We ran r²SCAN on tetragonal tungsten silicide (No. 139) and found that its net moment is 0.00 μB/atom.
We ran r2SCAN+rVV10 on barium hydride iodide (No. 129) and found that its mean Bader charge (Ba) is 1.46 e, its mean Bader charge (H) is -0.71 e and its mean Bader charge (I) is -0.75 e.
We ran r2SCAN+rVV10 on Sr$_{2}$BiAlSe$_{5}$ (No. 36) and found that its electron density of states mass is 2.0 m_e, its effective density of conduction states at 300 K is 7.1e+19 per cm³, its distance to the next conduction band is 0.00 eV, its hole mass is 0.85 m_e, its hole density of states mass is 1.4 m_e and its effective density of valence states at 300 K is 4.2e+19 per cm³.
When the 193Ir Mössbauer spectrum of La$_{4}$Ir$_{2}$Te (No. 166) is calculated with r2SCAN+rVV10, the isomer shift against Ir metal (Ir) is 3.67 mm/s.
When Rb2HgBrCl3 (Immm) is calculated with r2SCAN+rVV10, the energy above hull is 51 meV/atom, the cohesive energy is 2.70 eV/atom, the density is 3.95 g/cm³ and the formation energy with spin-orbit coupling is -1.581 eV/atom.
When Ta2NiS6 (P-3m1) is calculated with r2SCAN+rVV10 (remark: the magnetic order is undecided), the net moment is 0.14 μB/atom.
We ran r²SCAN on Zr$_{2}$BN (No. 63) and found that its shear modulus is 130 GPa, its Young's modulus is 324 GPa, its Poisson ratio is 0.24, its density is 6.68 g/cm³, its hydrostatic bulk modulus is 210 GPa and its universal anisotropy index is 0.39.
We ran r²SCAN on IrPSe (No. 14) and found that its energy above hull is 27 meV/atom, its cohesive energy is 5.08 eV/atom, its density is 9.77 g/cm³ and its formation energy with spin-orbit coupling is -0.721 eV/atom. In experiments on IrPSe (pyrite type, P213), the density is 10.3 g/cm³ (298 K, ordered, X-ray density).
We ran HSE06 on yttrium-site zirconium in YCoGe (No. 129) (1/8 substitution) and found that its substitution energy is 0.26 eV.
We ran r2SCAN+rVV10 on C$_{16}$H$_{20}$Br$_{4}$CdN$_{6}$O$_{8}$ (No. 2) and found that its bulk over shear modulus is 2.27, its longitudinal sound speed is 3.82 km/s, its transverse sound speed is 2.01 km/s, its mean sound speed is 2.25 km/s, its Debye temperature is 301 K and its minimum lattice thermal conductivity is 0.88 W/(m K).
When Pd$_{3}$CuZn (No. 63) is calculated with r²SCAN, the resistivity times mean free path along worst axis is 14.7 ×10⁻¹⁶ Ω m².
When kesterite Ag$_{2}$ZnSnTe$_{4}$ (+0.75% (001) biaxial strain) is calculated with r²SCAN, the lowest optical phonon at the zone centre (negative if imaginary) is 29.22 cm⁻¹.
We ran PBEsol on Ga3AlP2Bi2 (P3m1) and found that its elastic constant C33 is 114.8 GPa, its elastic constant C44 is 21.89 GPa, its Poisson's ratio (Hill average) is 0.306, its longitudinal speed of sound in a polycrystal is 3.921 km/s, its transverse speed of sound in a polycrystal is 2.073 km/s and its elastic Debye temperature is 234.5 K.
We ran r2SCAN+rVV10 with HSE06 band edges on a tin interstitial in ilmenite TiSnO$_{3}$ (remark: further charges may be stable) and found that its transition level above valence band (+2/+1) is 1.28 eV and its transition level below conduction band (+2/+1) is 0.61 eV.
We ran r²SCAN on CsLiF2 (C2/c) and found that its electronic permittivity is 2.21, its ionic permittivity is 5.71, its refractive index is 1.49, its birefringence is 0.005, its reflectance below the gap is 0.038 and its electronic polarisability is 4.85 Å³ per formula unit.
When Nb$_{2}$Se (No. 12) (T = 600 K) is calculated with r²SCAN (remark: metallic, and in good metals electrons carry most of the heat; by r2SCAN, their part is 6.7 W/(m K) at 300 K; the lattice part leaves out scattering by electrons, so may be too high), the lattice thermal conductivity is 3.4 W/(m K), the isotopically pure lattice thermal conductivity is 3.5 W/(m K), the lattice thermal conductivity in 100 nm grains is 2.8 W/(m K), the lattice thermal diffusivity is 1.6 mm²/s, the isochoric heat capacity is 2.17 MJ/(m³ K) and the heat capacity weighted anharmonic linewidth percent of frequency is 1.2.
When TlMn(CO3)2 (P-1) is calculated with r2SCAN+U, the energy of formation is -1.58 eV/atom.
We ran r2SCAN+rVV10, against HSE06's band edges on selenium-site antimony in ordered Mg$_{0.8}$Cd$_{0.2}$Se (No. 156) and found that its defect's donor level, below the conduction-band bottom is 1.99 eV, its defect's acceptor level, above the valence-band top is 1.35 eV and its defect's deepest level, from the nearer band edge is 1.27 eV.
When Ti$_{3}$Ir$_{2}$Pt (No. 123) (-1.2% (001) biaxial strain) is calculated with r²SCAN, the lattice constant a is 2.853 Å, the lattice constant c is 10.94 Å, the density is 13.49 g/cm³, the mean distance to the nearest neighbour is 2.701 Å, the shortest distance from Pt to its first shell of neighbours is 2.790 Å and the longest distance from Pt to its first shell of neighbours is 2.853 Å.
When NaSrRhH$_{6}$ (No. 216) (T = 300 K) is calculated with r²SCAN, the lattice thermal conductivity is 4.0 W/(m K), the isotopically pure lattice thermal conductivity is 4.0 W/(m K), the lattice thermal conductivity in 100 nm grains is 2.8 W/(m K), the lattice thermal diffusivity is 2.2 mm²/s and the isochoric heat capacity is 1.81 MJ/(m³ K).
When ordered Hg$_{0.25}$Zn$_{0.75}$Sb$_{2}$ (No. 4) (temperature: 600, bands: hse06, carriers: holes, doping: 19) is calculated with phonons at Γ and the response to a field (r2SCAN+rVV10), the static permittivity, as AMSET was given it is 15.0 and the polar phonon's effective energy is 11 meV.
When YTi$_{4}$Co$_{5}$ (No. 123) is calculated with r2SCAN with spin–orbit coupling, the orbital moments (spins along a, Y) is -0.003 μB.
We ran r²SCAN on LaFeCoAs$_{2}$ (No. 119) and found that its resistivity times mean free path along worst axis is 30.4 ×10⁻¹⁶ Ω m².
When Cs$_{2}$SnTe$_{3}$O$_{12}$ (No. 166) is calculated with r²SCAN, the field gradient Vzz (Cs) is -0.078 ×10²¹ V/m², the field gradient's asymmetry (Cs) is 0.00, the quadrupole coupling size (Cs) is 0.0065 MHz, the highest NQR line (Cs) is 0.0014 MHz, the field gradient Vzz (Sn) is -2.67 ×10²¹ V/m² and the field gradient's asymmetry (Sn) is 0.00.
When Li$_{2}$CoSi$_{2}$O$_{6}$ (No. 43) is calculated with r2SCAN+U, the mean spins with what they induce (Co) is 3 μB.
When iron thiogallate (No. 121) is calculated with r²SCAN, the field gradient Vzz (Fe) is 13.3 ×10²¹ V/m², the field gradient's asymmetry (Fe) is 0.01, the field gradient Vzz (Ga) is 0.184 ×10²¹ V/m², the field gradient's asymmetry (Ga) is 0.07, the quadrupole coupling size (Ga) is 0.762 MHz and the highest NQR line (Ga) is 0.381 MHz.
We ran r²SCAN on ruthenium sesquioxide (No. 63) (fixed Fe$_{2}$O$_{3}$ cell) and found that its density of states within about 0.2 eV of the Fermi level is 0.671 states/eV per atom.
We ran r²SCAN on tongbaite (trichromium dicarbide) (remark: in its own antiferromagnetic order) and found that its net moment is 0.00 μB/atom.
We ran PBEsol on EuMnSbF (Pmmn) and found that its volume is 19.5 Å³/atom. Experimentally, EuMnSbF (P4/nmm) has a volume of 21.93 Å³/atom (293 K, diffraction).
We ran r2SCAN+rVV10 on Rb$_{2}$LaPmSe$_{4}$ (No. 10) and found that its field gradient Vzz (La) is 4.17 ×10²¹ V/m², its field gradient's asymmetry (La) is 0.15, its quadrupole coupling size (La) is 20.8 MHz and its highest NQR line (La) is 4.44 MHz.
When CaPdSi (No. 14) is calculated with r²SCAN, the rms displacement at 298 K (Ca, a) is 0.097 Å, the rms displacement at 298 K (Ca, b) is 0.096 Å, the rms displacement at 298 K (Ca, c) is 0.104 Å, the rms displacement at 298 K (Pd, a) is 0.089 Å, the rms displacement at 298 K (Pd, b) is 0.109 Å and the rms displacement at 298 K (Pd, c) is 0.086 Å.
When LaPdCu$_{2}$ (No. 51) is calculated with r2SCAN+rVV10, the density is 8.68 g/cm³, the energy above competing phases is 32 meV/atom, the cohesive energy is 4.64 eV/atom and the states at Fermi level is 0.53 per eV per atom.